Simulation summary

Sc3AlN4 (I4/mmm), (001) plane strained biaxially by +1%; DFT-LDA; calculated electronic band gap 0.24 eV
Ba2CdWO6 (I4/m); HSE06 hybrid DFT; calculated electronic band gap 4.70 eV
ScInN2 (R3m), 10 GPa; vdW-DF-cx; calculated electronic band gap 1.55 eV
AgCuSn2 (Pmm2), lattice fixed to that of AgCuAl2; DFT (PBE); calculated electronic band gap 0.00 eV
Ga3Se2S, sheet, +1.5% biaxial strain in its plane; GLLB-SC; calculated electronic band gap 2.76 eV
KVB2O6 (Cc); HSE06 hybrid DFT; calculated electronic band gap 4.01 eV
ReRuAl2 (P4/nmm); r2SCAN meta-GGA; calculated electronic band gap 0.00 eV
LaSeS (C2/m), start: r²SCAN; GW (G0W0@r2SCAN); calculated electronic band gap 2.65 eV
Cs2Hg5Cd (Cmcm); r2SCAN+rVV10; calculated electronic band gap 0.00 eV
BSb (Fmm2); DFT-LDA; calculated electronic band gap 0.00 eV
Y3Pd13Sb2 (P4/mmm); r2SCAN meta-GGA; calculated electronic band gap 0.00 eV
SnSiGe2 (P-4m2); DFT (PBEsol); calculated electronic band gap 0.00 eV
K2NaGaH6 (Fm-3m); r2SCANh; calculated electronic band gap 2.10 eV
Mg2ZnO3 (I4/mmm); DFT (PBEsol); calculated electronic band gap 2.37 eV
RbNaNb2O6 (Amm2); DD-r2SCANH with spin-orbit coupling; calculated electronic band gap 4.29 eV
Ca3(BO3)2 (R-3c); DD-r2SCANH; calculated electronic band gap 8.68 eV
AlP2N3 (C2/m), (001) plane strained biaxially by +0.5%; vdW-DF-C09; calculated electronic band gap 0.00 eV
AgNiF3 (P6_3/mmc); DFT (PBE); calculated electronic band gap 0.51 eV
high-temperature monoclinic BiPO4; G0W0 with spin-orbit coupling; calculated electronic band gap 5.49 eV [observed: optical gap = 4.2 eV (from a Tauc plot for an indirect gap, at an unstated temperature, by diffuse reflectance, on a powder)]
KCaF3 (Pm-3m); TPSS; calculated electronic band gap 6.77 eV [observed: KCaF3 (Pnma): band gap = 10.86 eV]
GaAlN2 (P3m1); r2SCAN meta-GGA; calculated electronic band gap 3.40 eV
ScGaN2 (R-3m), (0001) plane strained biaxially by -1%; DFT (PBEsol); calculated electronic band gap 1.38 eV
Rb2TaNbN4 (I-4); HSE06 hybrid DFT; calculated electronic band gap 3.18 eV
SrTeO3 (R3c); HSE06 hybrid DFT; calculated electronic band gap 4.96 eV